DFT results

When AlB2-type TiB2 (external pressure of 5 GPa) is calculated with PBEsol, the lowest optical phonon frequency at Γ (imaginary shown as negative) is 539.2 cm⁻¹, the orientation-averaged linear thermal expansion coefficient αL(300 K) is 4.253 ×10⁻⁶ K⁻¹, the α⊥c(300 K) is 3.183 ×10⁻⁶ K⁻¹, the c-axis coefficient of thermal expansion (CTE) at 300 K is 6.394 ×10⁻⁶ K⁻¹, the heat-capacity-weighted average of the mode Grüneisen parameters at 300 K is 1.256 and the constant-pressure heat capacity at 300 K is 42.81 J/(mol K). Measurements on TiB2 (AlB2 type, P6/mmm) at ambient pressure find a linear thermal expansion coefficient of 8.1 10⁻⁶/K. Measurements on TiB2 (P6/mmm) at ambient pressure find a linear thermal expansion coefficient of 6.63 10⁻⁶/K (polycrystal, in the basal plane, 298 to 1023 K, high-temperature X-ray diffraction), a linear thermal expansion coefficient of 8.65 10⁻⁶/K (polycrystal, along c, 298 to 1023 K, high-temperature X-ray diffraction) and a heat capacity of 10.58 cal/(mol K) (298 K). We ran PBEsol on gamma-TiAl and found that its lowest optical phonon frequency at Γ (imaginary shown as negative) is 271.5 cm⁻¹, its orientation-averaged linear thermal expansion coefficient αL(300 K) is 9.204 ×10⁻⁶ K⁻¹, its heat-capacity-weighted average of the mode Grüneisen parameters at 300 K is 1.389, its constant-pressure heat capacity at 300 K is 46.10 J/(mol K) and its S at 298.15 K is 48.24 J/(mol K). Experimentally, TiAl (δ) has a standard entropy of 52.3 J/(mol K) (298 K). Experimentally, TiAl (L1_0, P4/mmm) has a linear thermal expansion coefficient of 11 10⁻⁶/K. We ran PBEsol on 4H-ZnS (P63mc) and found that its lowest optical phonon frequency at Γ (imaginary shown as negative) is 56.81 cm⁻¹, its orientation-averaged linear thermal expansion coefficient αL(300 K) is 6.465 ×10⁻⁶ K⁻¹, its α⊥c(300 K) is 6.638 ×10⁻⁶ K⁻¹, its c-axis coefficient of thermal expansion (CTE) at 300 K is 6.117 ×10⁻⁶ K⁻¹, its heat-capacity-weighted average of the mode Grüneisen parameters at 300 K is 0.788 and its constant-pressure heat capacity at 300 K is 45.18 J/(mol K). In the lab, ZnS (cubic, F-43m) shows a heat capacity of 45.8 J/(mol K) (300 K). In the lab, ZnS (hexagonal, P63mc) shows a linear thermal expansion coefficient of 6.5 10⁻⁶/K (in the basal plane). In the lab, ZnS (phase not stated) shows a Grüneisen parameter of 0.75 (high-temperature value, thermal expansion). In the lab, ZnS (zincblende, F-43m) shows a linear thermal expansion coefficient of 6.2 10⁻⁶/K (300 K). In the lab, ZnS (α (hexagonal), P63mc) shows a linear thermal expansion coefficient of 4.59 10⁻⁶/K (single crystal, along c). We ran PBEsol on Nowotny–Juza LiZnAs and found that its lowest optical phonon frequency at Γ (imaginary shown as negative) is 183.2 cm⁻¹, its orientation-averaged linear thermal expansion coefficient αL(300 K) is 16.47 ×10⁻⁶ K⁻¹, its heat-capacity-weighted average of the mode Grüneisen parameters at 300 K is 1.350, its constant-pressure heat capacity at 300 K is 69.27 J/(mol K) and its S at 298.15 K is 89.10 J/(mol K). We ran PET-OMAD-S (machine-learned potential) on LiGa3 (Pm-3m) and found that its lowest optical phonon frequency at Γ (imaginary shown as negative) is 90.97 cm⁻¹, its orientation-averaged linear thermal expansion coefficient αL(300 K) is 37.65 ×10⁻⁶ K⁻¹, its heat-capacity-weighted average of the mode Grüneisen parameters at 300 K is 2.979, its constant-pressure heat capacity at 300 K is 103.76 J/(mol K) and its S at 298.15 K is 153.72 J/(mol K). We ran PBEsol on O3-NaTiO2 (R-3m) and found that its lowest optical phonon frequency at Γ (imaginary shown as negative) is 192.5 cm⁻¹, its orientation-averaged linear thermal expansion coefficient αL(300 K) is 13.30 ×10⁻⁶ K⁻¹, its α⊥c(300 K) is 11.78 ×10⁻⁶ K⁻¹, its c-axis coefficient of thermal expansion (CTE) at 300 K is 16.33 ×10⁻⁶ K⁻¹, its heat-capacity-weighted average of the mode Grüneisen parameters at 300 K is 1.613 and its constant-pressure heat capacity at 300 K is 84.28 J/(mol K). We ran PBEsol on SnGeO4 (No. 88) and found that its lowest optical phonon frequency at Γ (imaginary shown as negative) is 111.9 cm⁻¹, its orientation-averaged linear thermal expansion coefficient αL(300 K) is 6.718 ×10⁻⁶ K⁻¹, its heat-capacity-weighted average of the mode Grüneisen parameters at 300 K is 1.246, its constant-pressure heat capacity at 300 K is 110.88 J/(mol K) and its S at 298.15 K is 106.02 J/(mol K). When BaMg2Sb2 (No. 164) is calculated with PBEsol, the lowest optical phonon frequency at Γ (imaginary shown as negative) is 69.91 cm⁻¹, the orientation-averaged linear thermal expansion coefficient αL(300 K) is 13.33 ×10⁻⁶ K⁻¹, the α⊥c(300 K) is 11.79 ×10⁻⁶ K⁻¹, the c-axis coefficient of thermal expansion (CTE) at 300 K is 16.42 ×10⁻⁶ K⁻¹, the heat-capacity-weighted average of the mode Grüneisen parameters at 300 K is 1.262 and the constant-pressure heat capacity at 300 K is 121.15 J/(mol K). We ran PET-OMAD-S (machine-learned potential) on CdHgS2 (P-4m2) and found that its lowest optical phonon frequency at Γ (imaginary shown as negative) is 33.42 cm⁻¹, its orientation-averaged linear thermal expansion coefficient αL(300 K) is 2.944 ×10⁻⁶ K⁻¹, its heat-capacity-weighted average of the mode Grüneisen parameters at 300 K is 0.338, its constant-pressure heat capacity at 300 K is 93.48 J/(mol K) and its S at 298.15 K is 162.04 J/(mol K). We ran PET-OMAD-S (machine-learned potential) on ThCr2Si2-type ScCo2Si2 and found that its lowest optical phonon frequency at Γ (imaginary shown as negative) is 196.6 cm⁻¹, its orientation-averaged linear thermal expansion coefficient αL(300 K) is 8.413 ×10⁻⁶ K⁻¹, its heat-capacity-weighted average of the mode Grüneisen parameters at 300 K is 1.542, its constant-pressure heat capacity at 300 K is 106.95 J/(mol K) and its S at 298.15 K is 109.25 J/(mol K). When CuAl2-type Cr2B is calculated with PBEsol, the lowest optical phonon frequency at Γ (imaginary shown as negative) is 19.85 cm⁻¹, the orientation-averaged linear thermal expansion coefficient αL(300 K) is 5.975 ×10⁻⁶ K⁻¹, the heat-capacity-weighted average of the mode Grüneisen parameters at 300 K is 1.585, the constant-pressure heat capacity at 300 K is 59.28 J/(mol K) and the S at 298.15 K is 50.79 J/(mol K). As measured, Cr2B (Mg2Cu type, Fddd) has a linear thermal expansion coefficient of 14.2 10⁻⁶/K. As measured, Cr2B (phase not stated) has a heat capacity of 57.9 J/(mol K) (298 K). When Ni3S2 (No. 155) is calculated with PBEsol, the lowest optical phonon frequency at Γ (imaginary shown as negative) is 193.8 cm⁻¹, the orientation-averaged linear thermal expansion coefficient αL(300 K) is 10.19 ×10⁻⁶ K⁻¹, the heat-capacity-weighted average of the mode Grüneisen parameters at 300 K is 1.560, the constant-pressure heat capacity at 300 K is 113.05 J/(mol K) and the S at 298.15 K is 122.10 J/(mol K). Experimentally, it has a heat capacity of 28.12 cal/(mol K) (298 K, interpolated from measured points) and a standard entropy of 32 cal/(mol K) (298 K, includes extrapolation below 51 K, low-temperature calorimetry). When Heusler LuPd2In is calculated with PET-OMAD-S (machine-learned potential), the lowest optical phonon frequency at Γ (imaginary shown as negative) is 81.74 cm⁻¹, the orientation-averaged linear thermal expansion coefficient αL(300 K) is 16.57 ×10⁻⁶ K⁻¹, the heat-capacity-weighted average of the mode Grüneisen parameters at 300 K is 2.554, the constant-pressure heat capacity at 300 K is 101.44 J/(mol K) and the S at 298.15 K is 180.96 J/(mol K). When Co2ZrSi2 (No. 139) (external pressure of 15 GPa) is calculated with PET-OMAD-S (machine-learned potential), the lowest optical phonon frequency at Γ (imaginary shown as negative) is 200.1 cm⁻¹, the orientation-averaged linear thermal expansion coefficient αL(300 K) is 5.887 ×10⁻⁶ K⁻¹, the heat-capacity-weighted average of the mode Grüneisen parameters at 300 K is 1.588, the constant-pressure heat capacity at 300 K is 103.00 J/(mol K) and the S at 298.15 K is 101.70 J/(mol K). When cristobalite-type BPO4 (No. 82) is calculated with PBEsol, the lowest optical phonon frequency at Γ (imaginary shown as negative) is 222.9 cm⁻¹, the orientation-averaged linear thermal expansion coefficient αL(300 K) is 7.267 ×10⁻⁶ K⁻¹, the α⊥c(300 K) is 12.11 ×10⁻⁶ K⁻¹, the heat-capacity-weighted average of the mode Grüneisen parameters at 300 K is 0.552, the constant-pressure heat capacity at 300 K is 79.80 J/(mol K) and the S at 298.15 K is 64.38 J/(mol K). In the lab, BPO4 (I-4) shows a linear thermal expansion coefficient of 9.4 10⁻⁶/K (powder, 298 to 1173 K, high-temperature X-ray diffraction) and a linear thermal expansion coefficient of 12.9 10⁻⁶/K (powder, in the basal plane, 298 to 1173 K, high-temperature X-ray diffraction). We ran PBEsol on HgZnSeTe (No. 160) and found that its lowest optical phonon frequency at Γ (imaginary shown as negative) is 26.42 cm⁻¹, its orientation-averaged linear thermal expansion coefficient αL(300 K) is 5.972 ×10⁻⁶ K⁻¹, its heat-capacity-weighted average of the mode Grüneisen parameters at 300 K is 0.607, its constant-pressure heat capacity at 300 K is 97.24 J/(mol K) and its S at 298.15 K is 184.08 J/(mol K).